compound; space group; measured; method; result
yttrium dititanate; Cmc21, #36; -; r2SCAN; "effective mass of holes in the a direction 4.2 m_0; m*_h,b 6.6 m_0; hole effective mass along the c axis 8.3 m_0"
CH5BN2S; Pnma; -; r²SCAN+rVV10; "m*_h,b 1.8 m_0; hole effective mass along the c axis 4.4 m_0; effective mass of holes in the a direction 7.9 m_0"
K2TlNpS4; P2/m; -; r²SCAN+rVV10; "hole effective mass m_h* at 2° from [001] 0.62 m_0; m*_h,b 2.2 m_0; effective mass of holes at 2° to the bc-plane normal 23 m_0"
MgGe3Br8; R-3m, #166; -; r²SCAN+rVV10; "ab-plane hole mass 1.8 m_0; hole effective mass along the c axis 2.6 m_0"
RbAs2Cl8; C2/m, #12; -; r²SCAN+rVV10; "hole effective mass m_h* at 18° to the [101] axis 9.5 m_0; m*_h,b 23 m_0"
AuO; C2/m; -; r²SCAN+rVV10; "m*_h,b 0.37 m_0; hole effective mass m_h* at 18° from [001] 1.6 m_0; effective mass of holes at 18° to the bc-plane normal 6.6 m_0"
V3YBa2O11; P21/c, #14; -; r2SCAN; "m*_h,b 4.7 m_0; hole effective mass m_h* at 2° from [001] 8.8 m_0; effective mass of holes at 2° to the bc-plane normal 34 m_0"
wurtzite indium phosphide; -; InP (P63mc): hole mass = 0.25 m_e (nanostructure, in the basal plane, magneto-photoluminescence up to 29 T), hole mass = 0.81 m_e (nanostructure, along c, magneto-photoluminescence up to 29 T); r²SCAN+rVV10; "ab-plane hole mass 0.61 m_0; hole effective mass along the c axis 0.98 m_0"
NpNi2Tl2S4; C2/m, #12; -; r2SCAN; "hole effective mass m_h* at 19° from [001] 1.7 m_0; m*_h,b 2.5 m_0; effective mass of holes at 19° to the bc-plane normal 5.4 m_0"
NaGdF4; I41/amd; -; r2SCAN; "ab-plane hole mass 4.4 m_0; hole effective mass along the c axis 3.1 m_0"
C7H8N2OS2; P-1, #2; -; r²SCAN+rVV10; "effective mass of holes in the a direction 1.5 m_0; hole effective mass m_h* at 16° from [001] 17 m_0"
C34H18O20Sr5; P-1; -; r²SCAN+rVV10; "hole effective mass m_h* at 3° to the [1−10] axis 15 m_0; hole effective mass m_h* at 21° from [001] 17 m_0; hole effective mass m_h* at 28° to the [110] axis 35 m_0"
LaMnSe3; P21/c; -; r²SCAN+rVV10; "hole effective mass m_h* at 2° from [001] 0.31 m_0; m*_h,b 1.0 m_0; effective mass of holes at 2° to the bc-plane normal 2.4 m_0"
InBi2LiO6; R3, #146; -; r2SCAN; "ab-plane hole mass 3.6 m_0; hole effective mass along the c axis 1.8 m_0"
Tm3PmLi4Te8; R-3m, #166; -; r²SCAN+rVV10; "ab-plane hole mass 0.83 m_0; hole effective mass along the c axis 0.36 m_0"
lanthanum oxyhydride; P4/nmm, #129; -; r2SCAN; "ab-plane hole mass 1.3 m_0; hole effective mass along the c axis 0.81 m_0"
SrNaP3O9; P-1, #2; -; r2SCAN; "m_h* (14° from b) 4.4 m_0; hole effective mass m_h* at 6° to the [101] axis 10 m_0; hole effective mass m_h* at 15° to the [10−1] axis 15 m_0"
Na2VSiO4(CO3); P21/m; -; r²SCAN+U; "m*_h,b 2.1 m_0; hole effective mass at 2° from the a axis 8.9 m_0"
NiSbO2Cl; P21/m, #11; -; r²SCAN+U+rVV10; "hole effective mass m_h* at 11° from [001] 0.55 m_0; m*_h,b 1.1 m_0; effective mass of holes at 11° to the bc-plane normal 8.1 m_0"
AgCoNa2H6; P-3m1, #164; -; r2SCAN; "ab-plane hole mass 27 m_0; hole effective mass along the c axis 7.0 m_0"
C10H10O6; P-1, #2; -; r²SCAN+rVV10; "hole effective mass m_h* at 20° from [001] 6.0 m_0; hole effective mass m_h* at 18° to the [1−11] axis 17 m_0; effective mass of holes at 19° to the ac-plane normal 42 m_0"
yttrium sulfate; R-3c, #167; -; r2SCAN; "ab-plane hole mass 9.8 m_0; hole effective mass along the c axis 8.4 m_0"
C4H18Ca2Cl4O8; P21/c; -; r²SCAN+rVV10; "effective mass of holes in the a direction 4.0 m_0; m*_h,b 7.3 m_0"
NiTl2F4; I4/mmm, #139; -; r²SCAN+U; "ab-plane hole mass 1.6 m_0; hole effective mass along the c axis 4.7 m_0"
SrMg2Bi2; P-3m1; -; r²SCAN+rVV10; "ab-plane hole mass 0.42 m_0; hole effective mass along the c axis 0.48 m_0"
Sr2LaTaO6; C2/m; -; r2SCAN; "effective mass of holes at 4° to the bc-plane normal 2.3 m_0; hole effective mass m_h* at 4° from [001] 3.8 m_0; m*_h,b 6.7 m_0"
BiLaNa2Se4; P2/m, #10; -; r²SCAN+rVV10; "hole effective mass at 14° from the a axis 0.27 m_0; hole effective mass at 14° from the normal to the ab plane 0.99 m_0; m*_h,b 1.5 m_0"
La2CrO6; C2/c; -; r2SCAN; "m*_h,b 2.6 m_0; hole effective mass m_h* at 3° from [001] 3.7 m_0; effective mass of holes at 3° to the bc-plane normal 15 m_0"
AcCsGeO4; P21/m, #11; -; r2SCAN; "m*_h,b 1.2 m_0; effective mass of holes in the a direction 8.7 m_0"
BaVSi2O7; Cmcm; -; r²SCAN+U; effective mass of holes in the a direction 13 m_0
OsCs2O4; Cmcm, #63; -; r²SCAN+rVV10; "hole effective mass along the c axis 7.0 m_0; effective mass of holes in the a direction 9.7 m_0"
RbH2AsO3Se; Cm, #8; -; r2SCAN; "hole effective mass at 5° from the a axis 3.4 m_0; m*_h,b 3.6 m_0; hole effective mass at 5° from the normal to the ab plane 20 m_0"